DFT results

Task: estimate the PBEsol result for C15 TaCr2 (+2% uniaxial strain along [111]).
Answer: V/N 13.5 Å3/atom
As measured, unstrained TaCr2 (P63/mmc) has a volume of 14.11 Å³/atom (diffraction).

Task: estimate the HISS result for monoclinic Mg2Cd2Hg2TeS5 [C2, #5] (+3% uniaxial strain along [010]).
Answer: calculated bandgap energy 1.95 eV

Q: What does r2SCAN give for NiZnSb [Pnma]?
A: The V/N is 17.0 Å3/atom.

Q: What does HSE06 give for TlRu2(P2O7)2 [P-1]?
A: The calculated bandgap energy is 1.05 eV.

Q: What does r2SCAN give for orthorhombic ordered Sc0.5Ga0.5N [Pnma, #62]?
A: The formation energy is -1.10 eV per atom.

Q: What does PBEsol give for orthorhombic NbMoSi4C6 [Pmm2, #25]?
A: The lowest optical phonon frequency at Γ (imaginary shown as negative) is 54.88 cm-1.

Task: estimate the r2SCAN+rVV10 result for tetragonal CsRb2AuO [P4/mmm, #123].
Answer: calculated bandgap energy 0.00 eV

Q: What does r2SCAN give for Ti3Ge [I4/mmm]?
A: The bulk modulus is 120 GPa.

Task: estimate the r2SCAN+U result for ZnNi3O7 [R-3] (at 600 K).
Answer: force from third-order IFCs as % of that from second-order IFCs at classical thermal displacements 18, 100 × τ_4ph⁻¹/τ_total⁻¹ for heat-carrying modes 10 and percentage of lattice thermal conductivity from wave-like tunnelling 5

Q: What does r2SCAN+rVV10 give for monoclinic U2TiSe6 [C2/m, #12]?
A: The N(E_F) including spin-orbit coupling is 0.48 per eV per atom.

Task: estimate the r2SCAN result for tetragonal TaPd12In3 [P4/mmm, #123].
Answer: calculated SOC-corrected band gap 0.00 eV

Task: estimate the DD-RSH-CAM with spin-orbit coupling result for tetragonal LiAg2SbS4 [I-4, #82].
Answer: calculated bandgap energy 2.36 eV

Q: What does r2SCAN give for interstitial molybdenum diffusion in zinc-blende InP (q=+1, unpaired electrons: 5) (remark: The test that the top is a first-order saddle didn't settle)?
A: The barrier to long-range migration in three dimensions is 1.00 eV.

Task: estimate the r2SCAN shifted to the HSE06 gap result for K3MoH8 [I-42m].
Answer: n_∞ 1.75, optical dielectric constant 3.05, optical constant n at 589 nm 1.79, optical anisotropy Δn in the long-wavelength limit 0.005, birefringence (λ = 589 nm) 0.003 and Abbe coefficient 26

Q: What does r2SCAN give for trigonal Sc3Au4Zn2Ga2 [P-3m1, #164]?
A: The V/N is 18.7 Å3/atom.

Task: estimate the r2SCAN result for trigonal Ca6N3H2Br [P-3m1, #164].
Answer: ab-plane hole mass 4.9 m_e

Task: estimate the r2SCAN result for orthorhombic Li3TaO4 [Pmn21, #31].
Answer: C44 39.3 GPa, C55 45.8 GPa and C66 33.7 GPa

Q: What does r2SCAN give for cubic La3Sc5O12 [Ia-3d, #230] (at 300 K)?
A: The ω at 50% κ_ph accumulation is 45 cm-1 and the ω at 90% κ_ph accumulation is 118 cm-1.

Q: What does r2SCAN+rVV10 with HSE06 band edges give for Ag(111) on LaGaO3(120) (orthorhombic perovskite structure)?
A: The n-type Schottky barrier height is 2.47 eV.

Task: estimate the r2SCAN+rVV10 shifted to the HSE06 gap result for Sr3CaPo4 [Cmmm].
Answer: calculated absorption edge offset above E_g 0.52 eV, photon energy at which the direct absorption coefficient reaches 10 μm⁻¹ 3.13 eV, direct absorption coefficient at 589 nm 0.00 per μm and limiting efficiency of a 0.5-micrometre-thick solar cell based on the direct absorption spectrum 7.0 %

Q: What does r2SCAN+rVV10 give for the (110) surface of GeSiS4 [I-4]?
A: The VBM depth below vacuum is 6.16 eV.

Task: estimate the HSE06 result for tetragonal ZnFeSnO4 [P4122, #91].
Answer: largest unsigned sphere-projected magnetic moment among iron sites 3.35 μ_B

Task: estimate the r2SCAN+rVV10 with HSE06 band edges result for Fm-3m BaS(100) on P4/nmm BiOF(001).
Answer: VBO (BaS relative to BiOF) 2.04 eV

Q: What does SevenNet-l3i5 (machine-learned potential) give for tetragonal LiMnPt2Sn2 [P-4m2, #115]?
A: The Debye temperature from elastic constants is 172.6 K.

Q: What does r2SCAN+rVV10 give for P6/mmm TaB2(0001) on Fm-3m K2Se(111) (remark: this method failed a lab check: work of separation)?
A: The work of separation W_sep is 0.57 J/m2.

Q: What does r2SCAN give for monoclinic ZnSn3(P2O7)2 [P21/c, #14]?
A: The energy above hull (E_hull) is 88 meV/atom, the cohesive energy of the solid is 4.94 eV per atom, the density ρ is 4.22 g/cc and the formation enthalpy with spin-orbit coupling is -2.001 eV per atom.

Task: estimate the HSE06 result for L12 Co3Pt.
Answer: bulk modulus 107 GPa

Task: estimate the r2SCAN result for the cubic MnRu (111) surface [Pm-3m, #221] (Ru-terminated, with Mn beneath).
Answer: vacuum work function 3.96 eV

Task: estimate the r2SCAN result for monoclinic CaNb2O6 [C2/m, #12].
Answer: formation energy -3.11 eV per atom
In experiments on CaNb2O6 (Pbcn), the formation enthalpy is -2664 kJ/mol (powder, 298.15 K).

Task: estimate the r2SCAN result for MgZr5In3 [P63/mcm].
Answer: electron occupation of the 4d subshell per zirconium atom 3.1, centroid of the occupied Zr 4d PDOS (E_F = 0) -1.37 eV, electron occupation of the 5s subshell per indium atom 1.2, centroid of the occupied In 5s PDOS (E_F = 0) -5.99 eV, electron occupation of the 5p subshell per indium atom 2.5 and centroid of the occupied In 5p PDOS (E_F = 0) -2.14 eV

Q: What does HISS give for tetragonal TiSiO4 [I41md, #109]?
A: The electron effective mass is 2.16 m_e.

Q: What does SCAN give for Zr2NbTiSi4 [Pm] (remark: doubtful: it includes the strain energy of another functional's geometry)?
A: The formation energy is -0.80 eV per atom.